Calculated properties

| Crystal | Space group | System | Functional | Volume [Å³/atom] | lab value |
|---|---|---|---|---|---|
| LiMn2O2(PO4) | P-1 | - | r²SCAN+U | 10.2 | - |
| WRe | Pm-3m | - | PET-OMAD-S (machine-learned potential) | 15.2 | - |
| rock-salt SrO | Fm-3m | - | PET-MAD-S 1.6 (machine-learned potential) | 17.2 | volume 17.18 Å³/atom (diffraction) |
| LuNiGa | P-62m | - | r²SCAN | 16.7 | - |
| Au2AgIn | Pmmn | - | r²SCAN | 18.4 | - |
| Nb2Be2Al | P4/mbm | - | r²SCAN | 13.5 | - |
| Rh3CuGa2 | P-3m1 | - | GGA-PBEsol | 13.1 | - |
| cobalt(II) telluride (CoTe) | P63/mmc | - | vdW-DF-cx | 17.5 | - |
| B2 W0.5Mo0.5 | - | - | optB88-vdW | 15.9 | - |
| ordered Cd0.75Hg0.25S | P-4m2 | - | Stillinger-Weber (force field) | 24.9 | - |
| rhombohedral germanium monotelluride | - | (11-20)-plane biaxial strain: +1% | DFT-LDA | 26.8 | unstrained GeTe (Fm-3m): volume 27.27 Å³/atom (diffraction) |
| Hf2Se3Te | Cm | P3m1 order | PBE+D3(BJ) | 25.3 | - |
| UMnAsN | P4/nmm | - | r²SCAN+rVV10 | 16.8 | - |
| lithium hexafluorophosphate (LiPF6) | R-3 | - | r²SCAN+rVV10 | 10.2 | - |
| aluminum arsenide (AlAs) | - | at 2 GPa | GGA-PBEsol | 22.3 | AlAs (F-43m) at ambient pressure: volume 22.67 Å³/atom (diffraction) |
| sodium ferrite (NaFeO2) | I-42d | - | r²SCAN+U | 13.4 | NaFeO2 (Pna21): volume 13.60 Å³/atom (diffraction) |
| cesium thorate (Cs2ThO3) | Immm | - | r²SCAN+rVV10 | 22.4 | - |
| sodium orthothioborate (Na3BS3) | C2/c | - | r²SCAN+rVV10 | 20.0 | volume 20.90 Å³/atom (diffraction) |
| iridium dioxide (IrO2) | P42/mnm | (001)-plane biaxial strain: +2.4% | r²SCAN | 11.0 | unstrained IrO2 (P42/mnm): volume 10.68 Å³/atom (diffraction) |
| LaNiSnGe2 | I4mm | - | r²SCAN | 20.6 | - |
| ZnSnPo2 | P3m1 | - | r²SCAN+rVV10 | 33.6 | - |
| K2PtCl6-type Rb2WCl6 | - | - | DFT-LDA | 23.5 | volume 27.42 Å³/atom (293 K, diffraction) |
| Sr2Zr2TeSe5 | P21/m | - | r²SCAN+D3 | 26.8 | - |
| Na5Cu4O9 | C2/m | - | r²SCAN | 11.6 | - |
| c-boron phosphide | - | at 4 GPa | PBE+D4 | 11.1 | BP (F-43m) at ambient pressure: volume 11.68 Å³/atom (diffraction) |
| antifluorite lithium selenide | - | (001)-plane biaxial strain: +0.5% | SevenNet-0 (machine-learned potential) | 18.7 | unstrained Li2Se (Fm-3m): volume 18.05 Å³/atom (diffraction) |
| ordered Mg0.5Hg0.5S | P-4m2 | - | GGA-PBE | 24.9 | - |
| Ta3Mo | Fm-3m | - | GGA-PBEsol | 17.0 | - |
| Ba2Cu2ThS5 | C2/m | - | r²SCAN | 24.0 | volume 23.49 Å³/atom (100 K, diffraction) |
| LiBe2(BO3)Cl2 | R3 | - | r²SCAN+rVV10 | 15.2 | - |
| MgGaF3 | R3m | - | r²SCAN+rVV10 | 12.7 | - |
| rock-salt scandium mononitride | Fm-3m | at 4 GPa | DFT-LDA | 10.7 | ScN (Fm-3m) at ambient pressure: volume 10.94 Å³/atom (diffraction) |